Calculated properties

Ta on Hf's site in amorphous La2Hf2O7 (mean over sites) was studied in HSE06 (remark: this method missed its lab check; a learned potential made the glass), where its vertical trap level above the valence band edge for q = 0 → +1 equals 3.14 eV, its vertical (Franck–Condon) 0 → +1 transition level below the CBM equals 2.19 eV, its vertical trap level above the valence band edge for q = -1 → 0 equals 3.06 eV and its vertical (Franck–Condon) -1 → 0 transition level below the CBM equals 2.30 eV.
Within r2SCAN+rVV10, tetragonal BaIrSi [P4/nmm, tetragonal] is found to have an energy above the convex hull of 0.0 meV per atom and a ρ of 7.18 g/cm3.
rhombohedral MgCdTeSe [R3m, rhombohedral] was studied in Boltzmann equation in r2SCAN+rVV10, where its off-diagonal share of the lattice thermal conductivity at 300 K from r2SCAN Boltzmann transport equals 0.84 %, its max/min LTC anisotropy at 300 K (DFT-r2SCAN + BTE) equals 1.27, its 300 K lattice thermal conductivity (LTC) in the lowest-κ direction from r2SCAN Boltzmann transport calculations equals 5.54 W/(m·K), its mean relative phonon linewidth at 300 K (BTE, r2SCAN) equals 1.48 %, its BTE-calculated mean phonon thermal conductivity κ_ph at 300 K using the r²SCAN functional equals 6.54 W/(m·K) and its average lattice thermal conductivity at 300 K for a grain size of 20 nm (r2SCAN+rVV10) equals 2.06 W/(m·K).
tetragonal La₂PdPt₃Sb₄ [P4̄m2, tetragonal] was studied in r2SCAN, where its L* equals 77, its CIE a* equals -4, its color parameter b* equals 4 and its chroma (C*_ab) equals 6.
Within r2SCAN+SOC, the (101̄0) surface plane of hexagonal CaHgSn [P6₃mc, hexagonal] (8.3 Å thick) (remark: doubtful: it includes the strain energy of another functional's geometry) is found to have a surface energy σ of 1.0 J/m2.
Within r2SCAN, hexagonal Sr₅In₂Al₃Sn [P6̄m2, hexagonal] is found to have a formation energy per atom of -0.5 eV/atom.
Within r2SCAN, orthorhombic Sr₃Rh₈B₆ [Fmmm, orthorhombic] is found to have a (1/ρ)(dρ/dT) at 300 K of 0.42 % per K, a ρ(77 K) of 2.7 μΩ cm, a 8 nm wire resistivity at 300 K along the best of three axes of 43 μΩ cm, a current-weighted MFP at 300 K of 11 nm, a Drude lifetime τ_D at T = 300 K of 19 fs and a κ_e (Wiedemann–Franz, 300 K) of 31 W/(m·K).
Within HSE06, trigonal CoTiN₂ [P3m1, trigonal] (remark: doubtful: a missing or small moment may come from starting with too little spin, or none) is found to have a computed band gap of 0.0 eV.
Pbcn V₂C (111) on top of C2/m HgCdO₂ (111̄) was studied in r2SCAN+rVV10 (remark: this method failed a lab check: work of separation), where its work of interfacial separation equals 4.09 J/m2.
Ti3Mo3Ge2Si [P-62m] (-2% uniaxial strain along [0001]) was studied in HSE06, where its volume equals 15 Å3/atom.
orthorhombic PdInBi [Cmcm, orthorhombic] was studied in r2SCAN+rVV10, where its number of 4d electrons per palladium atom in filled states equals 9.4, its normalized first moment of the occupied Pd 4d projected density of states about E_F equals -3.25 eV, its number of 5s electrons per indium atom in filled states equals 1.1, its normalized first moment of the occupied In 5s projected density of states about E_F equals -6.14 eV, its number of 5p electrons per indium atom in filled states equals 2.0 and its normalized first moment of the occupied In 5p projected density of states about E_F equals -3.68 eV.
cubic Cs₂O [Pn3̄m, cubic] was studied in r2SCAN+rVV10, where its formation energy per atom equals -0.9 eV/atom. Experimentally, Cs2O (R-3m) has a formation enthalpy of -81 kcal/mol (298 K).
hexagonal BaAl(BO₃)F₂ [P6̄2c, hexagonal] was studied in r2SCAN, where its average QTAIM atomic volume of Ba equals 22.7 Å3, its average QTAIM atomic volume of Al equals 3.3 Å3, its average QTAIM atomic volume of B equals 1.4 Å3, its average QTAIM atomic volume of O equals 14.2 Å3 and its average QTAIM atomic volume of F equals 13.4 Å3.
Hf4Rh7Sn6 [Im-3m] was studied in r2SCAN, where its average Bader charge of Hf equals 1.69 e, its average Bader charge of Rh equals -0.98 e and its average Bader charge of Sn equals 0.02 e.
Within r2SCAN, tetragonal CoPd₅P [P4/mmm, tetragonal] is found to have an average QTAIM atomic volume of Co of 11.4 Å3, an average QTAIM atomic volume of Pd of 15.8 Å3 and an average QTAIM atomic volume of P of 12.2 Å3.
Within r2SCAN, LuTaN2O [Ima2] (on the lattice of LaTaN2O) (remark: without LO-TO splitting) is found to have a maximum zone-center phonon frequency (no LO-TO splitting) of 840 cm-1.
Within r2SCAN+U+rVV10, triclinic Mn₇SF₁₂ [P1, triclinic] is found to have a bulk modulus B_0 of 40 GPa.
Pnma PdSi (111) on top of F4̄3m AlSb (110) was studied in r2SCAN+rVV10 (remark: this method failed a lab check: work of separation), where its work of interfacial separation equals 1.41 J/m2.
Within r2SCAN+U, orthorhombic NaNp₂F₉ [Pnma, orthorhombic] is found to have an energy above the convex hull of 0.0 meV per atom and a ρ of 6.66 g/cm3.
Hf2TeSe2S [P2/m] (temperature: 300, bands: hse06, doping: 20) was studied in r2SCAN's bands fitted to HSE06's (with spin-orbit coupling), where its bandgap of the input band structure (HSE06 with spin-orbit coupling, negative if the bands overlap) equals 0.21 eV.
Within HSE06+SOC, electrons as charge carriers in monoclinic Ca₂P₂Se₆ [P2₁/c, monoclinic] is found to have a (PF/τ)_max (300 K) of 13 ×10¹⁰ W/(m K² s), a (PF/τ)_max (600 K) of 26 ×10¹⁰ W/(m K² s) and a (PF/τ)_max (900 K) of 30 ×10¹⁰ W/(m K² s).
Within r2SCAN+rVV10, orthorhombic KHgSbTe₃ [Cmc2₁, orthorhombic] is found to have a formation energy per atom of -0.5 eV/atom.
Within r2SCAN, rhombohedral Sc₈OSe₄S₃ [R3̄m, rhombohedral] is found to have a volume of 18 Å3/atom.
Within HSE06, B2 NiMn [Pm3̄m, cubic] is found to have a volume of 13 Å3/atom. Experiment gives NiMn (Pm-3m) a volume of 13.23 Å³/atom (diffraction).
Within r2SCAN with HSE06 band edges, Mn incorporated on the Cd sublattice (Mn_Cd) in orthorhombic CdBeS₂ [Pna2₁, orthorhombic] (in the growth regime where the defect forms most readily) (remark: further charges may be stable) is found to have a defect formation energy ΔH_D,q (q = -1, E_F = E_V) of 3.77 eV.
Na2HPO3·5H2O [Pmn21] was studied in r2SCAN+rVV10, where its frequency of the highest phonon mode equals 3608 cm-1, its frequency of the uppermost LO branch as q → 0 equals 3604 cm-1, its average phonon frequency equals 1030 cm-1, its T_D derived from the average phonon frequency equals 1976 K, its largest phonon band gap equals 974 cm-1 and its vibrational energy at 0 K equals 191.6 meV per atom.
Within r2SCAN, monoclinic Ag₃HfF₇ [Cm, monoclinic] is found to have a powder SHG coefficient of 1.40 pm/V, a maximum second-order NLO coefficient d for co-polarized fundamental and SH waves of 2.94 pm/V and a Miller's ratio of 0.200 pm/V.
Within r2SCAN+rVV10, melt-quenched amorphous (TiO₂)₀.₆₄₂(BaO)₀.₁₉₇(SiO₂)₀.₁₂₄(Bi₂O₃)₀.₀₃₆ (remark: a learned potential made the glass; this method failed its lab check; its conductivities tend to be low) is found to have a 100 K thermal conductivity by the Allen-Feldman (AF) method of 0.382 W/(m·K), a 150 K thermal conductivity by the Allen-Feldman (AF) method of 0.530 W/(m·K), a 200 K thermal conductivity by the Allen-Feldman (AF) method of 0.639 W/(m·K), a 250 K thermal conductivity by the Allen-Feldman (AF) method of 0.718 W/(m·K), a 400 K thermal conductivity by the Allen-Feldman (AF) method of 0.850 W/(m·K) and a 500 K thermal conductivity by the Allen-Feldman (AF) method of 0.892 W/(m·K).
cubic Cs₂RbAlH₆ [Fm3̄m, cubic] was studied in r2SCAN shifted to the HSE06 gap, where its direct absorption edge (α = 10 μm⁻¹) equals 5.06 eV, its 589 nm absorption coefficient due to k-conserving transitions equals 0.00 per μm and its ideal solar cell efficiency for a 0.5 μm thick absorber with direct absorption only equals 0.0 %.
rhombohedral BaCN₂ [R3̄m, rhombohedral] was studied in r2SCAN shifted to the HSE06 gap, where its long-wavelength index of refraction equals 1.79, its ε_∞ equals 3.19, its index of refraction n for 589 nm light equals 1.82, its optical anisotropy Δn in the long-wavelength limit equals 0.434, its optical birefringence at 589 nm equals 0.475 and its Abbe coefficient equals 30.
Within r2SCAN-L, monoclinic Hf₂GeS₄Se₂ [Cm, monoclinic] (uniaxially strained by -0.5% along [010]) is found to have a computed lowest direct band-gap energy E_dir of 0.807 eV.
rhombohedral BaThAs₂ [R3̄m, rhombohedral] was studied in HSE06, where its computed minimum vertical gap between the valence and conduction bands equals 0.95 eV, its bandgap calculated with spin–orbit coupling (SOC) equals 0.51 eV and its computed smallest direct gap including spin–orbit coupling (SOC) equals 0.73 eV.